* paramontroseite vanadium(IV) oxide: r2SCAN+U gap slope with pressure -2.2 meV/GPa, calculated gap slope with log volume 0.27 eV, calculated least direct gap slope with log volume 0.60 eV, log moment slope with log volume 0.33, hydrostatic bulk modulus 122 GPa [measured: VO2 (monoclinic M1, P21/c): bulk modulus = 194 GPa (single crystal, 300 K, single-crystal XRD equation of state)]
* Li3Ga(BO3)2 (space group P-1): r2SCAN gap slope with pressure 80.4 meV/GPa, calculated gap slope with log volume -4.58 eV, calculated least direct gap slope with log volume -4.06 eV, hydrostatic bulk modulus 56.9 GPa
* BaMgPF (space group P4/nmm): r2SCAN gap slope with pressure 7.7 meV/GPa, calculated gap slope with log volume -0.40 eV, calculated least direct gap slope with log volume -0.40 eV, hydrostatic bulk modulus 51.3 GPa
* HgNaCsS2 (space group Cmme): r2SCAN+rVV10 gap slope with pressure 79.1 meV/GPa, calculated gap slope with log volume -1.56 eV, calculated least direct gap slope with log volume -1.78 eV, hydrostatic bulk modulus 19.7 GPa
* MgGeTe2 (space group R-3m): r2SCAN+rVV10 gap slope with pressure -47.6 meV/GPa, calculated gap slope with log volume 2.52 eV, calculated least direct gap slope with log volume -0.13 eV, hydrostatic bulk modulus 53.0 GPa
* copper silicofluoride (CuSiF6) (space group P-1): r2SCAN gap slope with pressure -19.7 meV/GPa, calculated gap slope with log volume 0.74 eV, calculated least direct gap slope with log volume 0.70 eV, log moment slope with log volume 0.00, hydrostatic bulk modulus 37.6 GPa
* CdC4N2H4Cl2 (space group C2/m): r2SCAN+rVV10 gap slope with pressure -49.4 meV/GPa, calculated gap slope with log volume 1.11 eV, calculated least direct gap slope with log volume 0.87 eV, hydrostatic bulk modulus 22.4 GPa
* strontium scandate (SrSc2O4) (space group Fd-3m): r2SCAN gap slope with pressure 8.3 meV/GPa, calculated gap slope with log volume -1.15 eV, calculated least direct gap slope with log volume -2.39 eV, hydrostatic bulk modulus 138 GPa
* Ag2TeSeS2 (space group Cc): r2SCAN gap slope with pressure -197 meV/GPa, calculated gap slope with log volume 4.80 eV, calculated least direct gap slope with log volume 4.80 eV, hydrostatic bulk modulus 24.4 GPa
* Na3YB2O6 (space group P2_1/c): r2SCAN gap slope with pressure 116 meV/GPa, calculated gap slope with log volume -7.08 eV, calculated least direct gap slope with log volume -7.08 eV, hydrostatic bulk modulus 60.9 GPa
* CaV2(PO4)3 (space group C2): r2SCAN+U gap slope with pressure -7.4 meV/GPa, calculated gap slope with log volume 1.04 eV, calculated least direct gap slope with log volume 1.01 eV, log moment slope with log volume 0.26, hydrostatic bulk modulus 140 GPa
* calcium manganese oxide (CaMnO3) (space group Cmcm): r2SCAN+U gap slope with pressure 30.5 meV/GPa, calculated gap slope with log volume -5.92 eV, calculated least direct gap slope with log volume -5.92 eV, log moment slope with log volume 0.52, hydrostatic bulk modulus 194 GPa [measured: CaMnO3 (orthorhombic perovskite, Pnma): bulk modulus = 171 GPa (powder, angle-dispersive XRD under pressure)]
* MgLiRbS2 (space group I-4m2): r2SCAN gap slope with pressure 154 meV/GPa, calculated gap slope with log volume -4.26 eV, calculated least direct gap slope with log volume -4.63 eV, hydrostatic bulk modulus 27.7 GPa
* TaCu3Se3S (space group R3m): r2SCAN gap slope with pressure -17.6 meV/GPa, calculated gap slope with log volume 0.69 eV, calculated least direct gap slope with log volume 0.89 eV, hydrostatic bulk modulus 39.1 GPa
* BaRhF6 (space group R-3m): r2SCAN gap slope with pressure -11.2 meV/GPa, calculated gap slope with log volume 0.64 eV, calculated least direct gap slope with log volume 0.64 eV, log moment slope with log volume 0.07, hydrostatic bulk modulus 57.3 GPa
* NiK2O2 (space group I4/mmm): r2SCAN+U gap slope with pressure -38.0 meV/GPa, calculated gap slope with log volume 1.25 eV, calculated least direct gap slope with log volume 0.86 eV, log moment slope with log volume 0.05, hydrostatic bulk modulus 32.9 GPa
* C22H28CoN2O10 (space group P-1): r2SCAN+rVV10 gap slope with pressure -92.6 meV/GPa, calculated gap slope with log volume 1.27 eV, calculated least direct gap slope with log volume 1.24 eV, log moment slope with log volume -0.04, hydrostatic bulk modulus 13.8 GPa
* scheelite calcium chromate(VI): r2SCAN gap slope with pressure -6.1 meV/GPa, calculated gap slope with log volume 0.53 eV, calculated least direct gap slope with log volume 0.86 eV, hydrostatic bulk modulus 88.1 GPa [measured: CaCrO4 (I41/amd): bulk modulus = 103.7 GPa]
* chalcopyrite Ga2SbAs: r2SCAN+rVV10 gap slope with pressure 122 meV/GPa, calculated gap slope with log volume -7.86 eV, calculated least direct gap slope with log volume -7.86 eV, hydrostatic bulk modulus 64.4 GPa
* PaLa3Sr2N6 (space group C2/m): r2SCAN gap slope with pressure -37.6 meV/GPa, calculated gap slope with log volume 4.19 eV, calculated least direct gap slope with log volume 4.19 eV, hydrostatic bulk modulus 111 GPa
* corundum-type dicobalt trioxide: r2SCAN+U gap slope with pressure 7.0 meV/GPa, calculated gap slope with log volume -1.93 eV, calculated least direct gap slope with log volume -1.78 eV, hydrostatic bulk modulus 276 GPa
* Ba3Sb2Se7 (space group C2/c): r2SCAN+rVV10 gap slope with pressure -68.0 meV/GPa, calculated gap slope with log volume 1.67 eV, calculated least direct gap slope with log volume 1.42 eV, hydrostatic bulk modulus 24.6 GPa
* C8H8Br2F2 (space group P21/c): r2SCAN+rVV10 gap slope with pressure 117 meV/GPa, calculated gap slope with log volume -1.26 eV, calculated least direct gap slope with log volume -1.29 eV, hydrostatic bulk modulus 10.8 GPa
* CuSrSeF (space group P4/nmm): r2SCAN gap slope with pressure 77.7 meV/GPa, calculated gap slope with log volume -5.13 eV, calculated least direct gap slope with log volume -5.13 eV, hydrostatic bulk modulus 66.0 GPa